{"compound": "Ga3Pd7", "space_group": "C2/m, #12", "method": "r2SCAN meta-GGA", "average atomic basin volume of palladium from Bader analysis [Å3]": 16.0, "average atomic basin volume of gallium from Bader analysis [Å3]": 11.5}
{"compound": "Al2Ga2N3As", "space_group": "Cmm2, #35", "method": "r2SCAN+D4", "remark": "doubtful: the gap is so narrow that the bands may be crossed or inverted", "theoretical band gap Eg [eV]": 0.04}
{"compound": "vacancy-ordered double perovskite cesium hexaiodotellurate", "system": "point defect Nb(Te), chemical potentials set by the host's decomposition products", "method": "r2SCAN+rVV10 with HSE06 band edges", "defect formation energy with EF halfway between the VBM and CBM [eV]": 0.14}
{"compound": "Zn2Pd2AgAu2", "space_group": "C2/m, #12", "system": "at the lattice parameters of Au2AgCu2Zn2", "method": "r2SCAN meta-GGA", "mean NN distance [Å]": 2.594, "average Pd-site bond length (13 nearest neighbors) [Å]": 2.777}
{"compound": "Sr5BaSi2O10", "space_group": "Fmm2, #42", "system": "ε_biax = -3.6% in the (001) plane, all other strains zero", "method": "r2SCAN meta-GGA", "remark": "without LO-TO splitting", "ω_max(Γ) [cm⁻¹]": 978}
{"compound": "CsRbHfWB2O9", "space_group": "Cc", "method": "r2SCAN meta-GGA", "remark": "without LO-TO splitting", "ω_max(Γ) [cm⁻¹]": 1359}
{"compound": "LaBi2O4Cl", "space_group": "P4/mmm", "method": "r2SCAN shifted to the HSE06 gap", "real part of the refractive index at 589 nm with the electric field perpendicular to c": 2.36, "n (E ∥ c, λ = 589 nm)": 2.23}
{"compound": "TaMgLaSrO6", "space_group": "F-43m, #216", "method": "r2SCAN meta-GGA", "average atomic basin volume of strontium from Bader analysis [Å3]": 16.0, "average atomic basin volume of lanthanum from Bader analysis [Å3]": 18.7, "average atomic basin volume of magnesium from Bader analysis [Å3]": 4.2, "average atomic basin volume of tantalum from Bader analysis [Å3]": 8.4, "average atomic basin volume of oxygen from Bader analysis [Å3]": 13.1}
{"compound": "TlAsS2O8", "space_group": "R-3, #148", "method": "r2SCAN shifted to the HSE06 gap", "RI (long-wavelength limit)": 1.88, "ε∞": 3.52, "refractive index at 589 nm": 1.92, "long-wavelength Δn": 0.009, "birefringence at 589 nm": 0.008, "Abbe value": 30}
{"compound": "gallium(III) nitride (GaN)", "system": "(P(N)–Be(Ga)) defect complex", "method": "r2SCAN meta-GGA", "remark": "Be_Ga–P_N can rearrange into a lower defect", "(+/0) charge transition level above the VBM [eV]": 0.07, "acceptor ionization energy (0/-) [eV]": 0.72}
{"compound": "PtMg2LaGe", "space_group": "I4mm, #107", "method": "r2SCAN meta-GGA", "magnitude of CQ(Mg) [MHz]": 4.62, "maximum magnesium nuclear quadrupole resonance (NQR) frequency [MHz]": 1.35, "principal EFG component Vzz at the Ge site [×10²¹ V/m²]": 4.87, "(Vxx − Vyy)/Vzz at the Ge site": 0.00, "magnitude of CQ(Ge) [MHz]": 23.1, "maximum germanium nuclear quadrupole resonance (NQR) frequency [MHz]": 3.85}
{"compound": "Bi2Au3Sb", "space_group": "Cmcm, #63", "method": "r2SCAN+rVV10", "reflectance dip wavelength [nm]": 480, "reflectance at the dip minimum [%]": 54}
{"compound": "Ca2Sr2BaF10", "space_group": "I4/mmm, #139", "system": "at T = 300 K", "method": "r2SCAN meta-GGA", "κ_lat (a axis) [W/mK]": 4.1, "lattice contribution to the b-axis thermal conductivity [W/mK]": 4.1, "κL,c [W/mK]": 2.7, "measured": "Ca0.4Sr0.4Ba0.2F2 (alloy, Fm-3m): thermal conductivity = 1.8 W/(m K) (300 K, absolute steady-state longitudinal heat flow)"}
{"compound": "Cu8Sc3Ca", "space_group": "P3m1, #156", "method": "r2SCAN meta-GGA", "principal EFG component Vzz at the Ca site [×10²¹ V/m²]": 0.01}
{"compound": "ThK2I4Br2", "space_group": "C2/m, #12", "method": "r2SCAN+rVV10", "me* along b [mₑ]": 9.4, "electron effective mass me* at 16° from the (001) normal [mₑ]": 11, "effective electron mass at 16° to the a direction [mₑ]": 22}
{"compound": "Al3InP2Sb2", "space_group": "P-4m2, #115", "system": "at the lattice parameters of InGa3P2Sb2", "method": "evGW0@PBEsol", "theoretical band gap Eg [eV]": 1.72}
{"compound": "TiCrO4", "space_group": "P2_1/c, #14", "method": "r2SCAN+U", "average atomic basin volume of chromium from Bader analysis [Å3]": 6.8, "average atomic basin volume of titanium from Bader analysis [Å3]": 6.7, "average atomic basin volume of oxygen from Bader analysis [Å3]": 11.5}
{"compound": "ScTlS2", "space_group": "P6_3/mmc, #194", "system": "valence-band holes", "method": "HSE06 + spin-orbit coupling", "maximum power factor per unit relaxation time (PF/τ) at 300 K [×10¹⁰ W/(m K² s)]": 3.4, "maximum power factor per unit relaxation time (PF/τ) at 600 K [×10¹⁰ W/(m K² s)]": 8.8}
{"compound": "BiCrO3", "space_group": "R-3c", "method": "rVV10+U", "remark": "not the ground state", "magnetization M [μB/atom]": 0.60, "measured": "BiCrO3 (C2/c): saturation moment per atom = 0.01 μB (in a saturating field, approximate weak net moment of antiferromagnet, below 120 K)"}
{"compound": "F-43m CdS(111)A on R-3c Fe2O3(0001)", "method": "r2SCAN+rVV10 with HSE06 band edges", "valence band offset of CdS with respect to Fe2O3 [eV]": 0.16, "conduction band offset of CdS with respect to Fe2O3 [eV]": -1.17}
{"compound": "Ti3CrCN", "space_group": "Amm2", "system": "on the lattice of Ti3MoCN", "method": "vdW-DF2", "DOS within ~0.2 eV of EF [states/eV per atom]": 0.538, "spin polarization near the Fermi level [%]": -7.61, "maximum atom-resolved spin moment [Bohr magnetons]": 0.655}
{"compound": "Rh3Sb2As2", "space_group": "P2_1/c, #14", "method": "r2SCAN meta-GGA", "maximum ρλ over the transport axes [×10⁻¹⁶ Ω m²]": 25.9}
{"compound": "LaCN2F", "space_group": "Cmcm, #63", "system": "F 1s level, reference: LiF, in space group 225", "method": "r2SCAN meta-GGA", "chemical shift of the core level [eV]": 1.46, "initial-state shift [eV]": 3.10, "screening correction to the initial-state core-level shift [eV]": -1.65}
{"compound": "GdCo2B2", "space_group": "I4/mmm", "method": "r2SCAN meta-GGA", "average Bader charge of Gd [e]": 1.62, "average Bader charge of Co [e]": -0.20, "average Bader charge of B [e]": -0.61}